First-principles data

Calculations on Bi₂MoO₆ [Pca2₁, No. 29] with r²SCAN yield a 50 K vibrational entropy of 26.1 J/(mol K), a 100 K vibrational entropy of 71.1 J/(mol K), a 200 K vibrational entropy of 153.0 J/(mol K), a 298 K vibrational entropy of 217.8 J/(mol K), a 600 K vibrational entropy of 355.5 J/(mol K) and a 1000 K vibrational entropy of 464.4 J/(mol K). Calculations on Mg₂Rh₃Ti₂ [R3̄m, No. 166] with r²SCAN yield a hull distance of 90 meV/atom, a cohesive energy (E_coh) of 4.80 eV/atom, an electronic density of states at the Fermi level N(EF) of 0.59 per eV per atom, a Sommerfeld parameter γ from the bare DOS at EF of 9.80 mJ/(mol K²) and a D_calc of 6.47 g/cc. With r²SCAN, we obtain for MoAs2 [C2/m] a wavenumber of the lowest-lying optical phonon at the Brillouin zone centre (negative if imaginary) of 141.7 cm-1, an isotropically averaged linear thermal expansion coefficient (TEC) at 300 K of 8.185 ppm/K, an average Grüneisen parameter at 300 K of 1.603, a Cp (300 K) of 70.98 J/(mol K) and a standard entropy at 298.15 K of 87.93 J/(mol K). Calculations on IrPdTi₂ [P4/mmm, No. 123] with r²SCAN yield a hull distance of 56 meV/atom, a cohesive energy (E_coh) of 5.87 eV/atom, an electronic density of states at the Fermi level N(EF) of 0.86 per eV per atom, a Sommerfeld parameter γ from the bare DOS at EF of 8.08 mJ/(mol K²), a D_calc of 10.85 g/cc and a SOC-corrected formation energy of -0.715 eV/atom. With r²SCAN+rVV10, we obtain for As₂BaZr [R3m, No. 160] a hull distance of 57 meV/atom, a cohesive energy (E_coh) of 4.87 eV/atom, an electronic density of states at the Fermi level N(EF) of 0.17 per eV per atom, a Sommerfeld parameter γ from the bare DOS at EF of 1.56 mJ/(mol K²) and a D_calc of 5.87 g/cc. With r²SCAN, we obtain for Ba3Ga2SnGe [Imm2] a hull distance of 9 meV/atom, a cohesive energy (E_coh) of 3.40 eV/atom, an electronic density of states at the Fermi level N(EF) of 0.32 per eV per atom, a Sommerfeld parameter γ from the bare DOS at EF of 5.32 mJ/(mol K²), a D_calc of 5.31 g/cc and a SOC-corrected formation energy of -0.702 eV/atom. With r²SCAN, we obtain for NPdTi₃ [I4/mcm, No. 140] a hull distance of 0.0 meV/atom, a cohesive energy (E_coh) of 5.71 eV/atom, an electronic density of states at the Fermi level N(EF) of 0.52 per eV per atom, a Sommerfeld parameter γ from the bare DOS at EF of 6.10 mJ/(mol K²) and a D_calc of 6.42 g/cc. With r²SCAN, we obtain for Cu₃Ga₅Sr₂ [Ibam, No. 72] a hull distance of 37 meV/atom, a cohesive energy (E_coh) of 3.32 eV/atom, an electronic density of states at the Fermi level N(EF) of 0.37 per eV per atom, a Sommerfeld parameter γ from the bare DOS at EF of 8.7 mJ/(mol K²) and a D_calc of 6.21 g/cc. Calculations on Ag₂Ga₄La₃ [C2/m, No. 12] with r²SCAN yield a hull distance of 42 meV/atom, a cohesive energy (E_coh) of 3.82 eV/atom, an electronic density of states at the Fermi level N(EF) of 0.54 per eV per atom, a Sommerfeld parameter γ from the bare DOS at EF of 11.52 mJ/(mol K²) and a D_calc of 7.07 g/cc. With r²SCAN, we obtain for LaMg2Ni [Cmcm] a 50 K vibrational entropy of 18.8 J/(mol K), a 100 K vibrational entropy of 53.6 J/(mol K), a 200 K vibrational entropy of 108.4 J/(mol K), a 298 K vibrational entropy of 145.2 J/(mol K), a 600 K vibrational entropy of 212.8 J/(mol K) and a 1000 K vibrational entropy of 263.2 J/(mol K). Calculations on Al₂Cu₂PdPtTi₂ [P4̄m2, No. 115] with r²SCAN yield a hull distance of 3 meV/atom, a cohesive energy (E_coh) of 4.93 eV/atom, an electronic density of states at the Fermi level N(EF) of 0.44 per eV per atom, a Sommerfeld parameter γ from the bare DOS at EF of 8.24 mJ/(mol K²), a D_calc of 8.42 g/cc and a SOC-corrected formation energy of -0.664 eV/atom. With r²SCAN, we obtain for BaPPt [P2₁3, No. 198] a hull distance of 0.0 meV/atom, a cohesive energy (E_coh) of 4.96 eV/atom, an electronic density of states at the Fermi level N(EF) of 0.31 per eV per atom, a Sommerfeld parameter γ from the bare DOS at EF of 2.19 mJ/(mol K²), a D_calc of 8.51 g/cc and a SOC-corrected formation energy of -1.239 eV/atom. As measured, it has a Sommerfeld coefficient of 2.7 mJ/(mol K²) (from 2.0 to 3.2 K, from the heat capacity, on a polycrystal). With r²SCAN, we obtain for AlAu₂Cu [I4̄m2, No. 119] a hull distance of 18 meV/atom, a cohesive energy (E_coh) of 3.83 eV/atom, an electronic density of states at the Fermi level N(EF) of 0.23 per eV per atom, a Sommerfeld parameter γ from the bare DOS at EF of 2.20 mJ/(mol K²), a D_calc of 13.28 g/cc and a SOC-corrected formation energy of -0.267 eV/atom. Calculations on CoIn₂Tb [Pmma, No. 51] (double counting: fixed, bands: r2scan, kelvin: 600) with r²SCAN+DMFT at 600 K with a fixed double counting (remark: 4f levels left out) yield a percentage of magnetic-ion-derived states at the poorer edge of the DMFT gap Eg, reported as 0 if Eg is zero or set by a wide band of 0.00 % and an electronic heat capacity coefficient by DMFT of 22.4 mJ/(mol K²). With r²SCAN+U, we obtain for O₈V₄Yb [P2₁/c, No. 14] a hull distance of 0.0 meV/atom, an electronic density of states at the Fermi level N(EF) of 0.34 per eV per atom, a Sommerfeld parameter γ from the bare DOS at EF of 10.3 mJ/(mol K²), a D_calc of 5.96 g/cc and a SOC-corrected formation energy of -2.752 eV/atom. With harmonic phonons in HSE06 (as a correction to r²SCAN's, with PBEsol+U's Born charges), we obtain for perovskite DyFeO₃ a vibrational entropy at 298 K (HSE06) of 102.0 J/(mol K), a lattice heat capacity at 298 K from HSE06 harmonic phonons of 99.0 J/(mol K), an upper edge divided by lower edge of the lowest-frequency gap in the HSE06 phonon spectrum (set to 1 without a gap) of 1.05, a HSE06 highest zone-center phonon frequency without the non-analytical correction of 668 cm-1, a wavenumber of the largest imaginary mode at the HSE06 level (written as negative, 0 if absent) of 0 cm-1 and a lowest HSE06 optical phonon frequency at Γ (negative if imaginary) of 79 cm-1. Experiment gives it a highest zone-centre phonon of 639.4 cm⁻¹ (powder, 80 K, Raman). With r²SCAN+rVV10, we obtain for Bi₂La₃Sb [Immm, No. 71] a hull distance of 1 meV/atom, a cohesive energy (E_coh) of 4.81 eV/atom, an electronic density of states at the Fermi level N(EF) of 0.08 per eV per atom, a Sommerfeld parameter γ from the bare DOS at EF of 1.08 mJ/(mol K²), a D_calc of 7.39 g/cc and a SOC-corrected formation energy of -1.374 eV/atom. With r²SCAN, we obtain for YIrPdIn [F-43m] a hull distance of 99 meV/atom, a cohesive energy (E_coh) of 5.15 eV/atom, an electronic density of states at the Fermi level N(EF) of 0.46 per eV per atom, a Sommerfeld parameter γ from the bare DOS at EF of 4.36 mJ/(mol K²), a D_calc of 11.15 g/cc and a SOC-corrected formation energy of -0.702 eV/atom. With r²SCAN, we obtain for AgAu₂Cu₅ [Pbam, No. 55] a hull distance of 37 meV/atom, a cohesive energy (E_coh) of 3.66 eV/atom, an electronic density of states at the Fermi level N(EF) of 0.27 per eV per atom, a Sommerfeld parameter γ from the bare DOS at EF of 5.12 mJ/(mol K²), a D_calc of 12.37 g/cc and a SOC-corrected formation energy of -0.017 eV/atom. Calculations on GeO₄PbSr [P2₁2₁2₁, No. 19] with r²SCAN, harmonic, at constant volume yield a r²SCAN-calculated harmonic lattice heat capacity Cv at 298 K of 140.7 J/(mol K). With r²SCAN+rVV10, we obtain for amorphous C82Si18 at 2.931 g/cm³ (remark: a learned potential made the glass) a vibrational contribution to the entropy at 300 K of 0.819 k_B per atom and a vibrational zero-point energy of 142 meV/atom. Calculations on Au₂NNi₆S [R3̄m, No. 166] with r²SCAN yield a hull distance of 74 meV/atom, a cohesive energy (E_coh) of 4.31 eV/atom, an electronic density of states at the Fermi level N(EF) of 0.71 per eV per atom, a Sommerfeld parameter γ from the bare DOS at EF of 16.8 mJ/(mol K²), a D_calc of 10.76 g/cc and a SOC-corrected formation energy of -0.057 eV/atom. With r²SCAN, we obtain for InPdPt₃ [Pnma, No. 62] a hull distance of 20 meV/atom, a cohesive energy (E_coh) of 5.07 eV/atom, an electronic density of states at the Fermi level N(EF) of 0.86 per eV per atom, a Sommerfeld parameter γ from the bare DOS at EF of 10.10 mJ/(mol K²), a D_calc of 16.81 g/cc and a SOC-corrected formation energy of -0.335 eV/atom. With r²SCAN, we obtain for BaGe₃Mg₄ [P4/mmm, No. 123] a hull distance of 0.0 meV/atom, a cohesive energy (E_coh) of 3.05 eV/atom, an electronic density of states at the Fermi level N(EF) of 0.07 per eV per atom, a Sommerfeld parameter γ from the bare DOS at EF of 1.36 mJ/(mol K²) and a D_calc of 4.01 g/cc.